Simulation summary

## CdZnTe2 (space group P3m1)
PET-OMAD-S (machine-learned potential) results
elastic stiffness constant C44: 15.22 GPa
isotropic Poisson ratio (VRH): 0.323
polycrystalline longitudinal elastic wave velocity v_l: 3.376 km s⁻¹
isotropic aggregate V_S: 1.727 km s⁻¹
θ_D from elastic constants: 183.2 K

## monoclinic Li3InCl6 (space group C2/m)
r2SCAN+rVV10 results
maximum phonon frequency ω_max at the Gamma point (no NAC): 343 cm^-1
position of the strongest Raman peak between 120 and 400 cm⁻¹: 276 cm^-1
absolute Raman efficiency of the dominant line in the 120–400 cm⁻¹ window: 151.7 10⁻⁹ per cm and steradian
total Raman scattering efficiency in the 120–400 cm⁻¹ range (excluding LO modes): 313.1 10⁻⁹ per cm and steradian
area fraction of the most intense Raman band in the 120–400 cm⁻¹ range among all bands above 50 cm⁻¹ (excluding longitudinal modes): 47 %

## rutile TiO2
DFT-PBEsol results
average high-frequency dielectric constant: 7.957
directionally averaged long-wavelength refractive index: 2.821
expt.: electronic permittivity = 7.37 (rutile, weighted mean over directions), refractive index = 2.7 (rutile, in air)

## Fe2Mo3N6 (space group P-31m), double counting: fixed, kelvin: 600
PBEsol+DMFT at 600 K with a fixed double counting results
relative DMFT spectral weight of the magnetic ions at the poorer gap edge (taken as 0 for no gap or a gap set by a wide band): 0.0 %

## NaOsO3 (space group Pnma), transition: Néel
r2SCAN linear response, Monte Carlo results
antiferromagnetic ordering temperature T_N from linear-response exchange parameters: 684 K
expt.: Néel temperature = 410 K

## Ca2ZnN2 (space group I4/mmm), P = 8 GPa
PET-OMAD-S (machine-learned potential) results
mean atomic volume: 14.4 Å^3/atom
expt.: Ca2ZnN2 (I4/mmm) at ambient pressure: volume = 16.26 Å³/atom (diffraction)

## NiSi4P3 (space group Pmm2)
PBEsol, Reuss's bound at 300 K results
bulk modulus in the Reuss approximation at room temperature calculated with the PBEsol functional: 104.4 GPa

## LaTa2O5N (space group P4/mmm)
DFT-HSE06 results
theoretical E_g: 2.07 eV

## rock-salt MgO, under biaxial strain of -1% in the (110) plane
DFT-PBEsol results
E(ε) − E(0): 2.321 meV per atom
mean in-plane stress (negative in compression): -3.994 GPa

## ScIr2Si2 (space group I4/mmm)
PBEsol with the coupling to phonons results
Sommerfeld coefficient: 6.64 mJ/(mol K²)

## InF3 (space group R-3c), temperature: 300
DFT-r2SCAN results
lattice thermal conductivity along the most conductive direction at room temperature (BTE, r2SCAN): 6.49 W m-1 K-1
minimum over directions of the r2SCAN lattice thermal conductivity (LTC) at room temperature: 4.12 W m-1 K-1
r2SCAN anisotropy ratio (max/min) of the lattice thermal conductivity κ_L at room temperature: 1.6
isotropic average of the lattice thermal conductivity tensor at room temperature without isotopic disorder (phonon Boltzmann equation, r2SCAN meta-GGA): 4.91 W m-1 K-1
mean relative phonon linewidth at room temperature (r2SCAN): 3.9 %
Wigner coherence term as a fraction of the total lattice thermal conductivity at room temperature (r2SCAN, Boltzmann transport): 7 %

## La2PtAu (space group Amm2), (010) surface, 5.9 Å film
optB88-vdW results
work function φ: 2.61 eV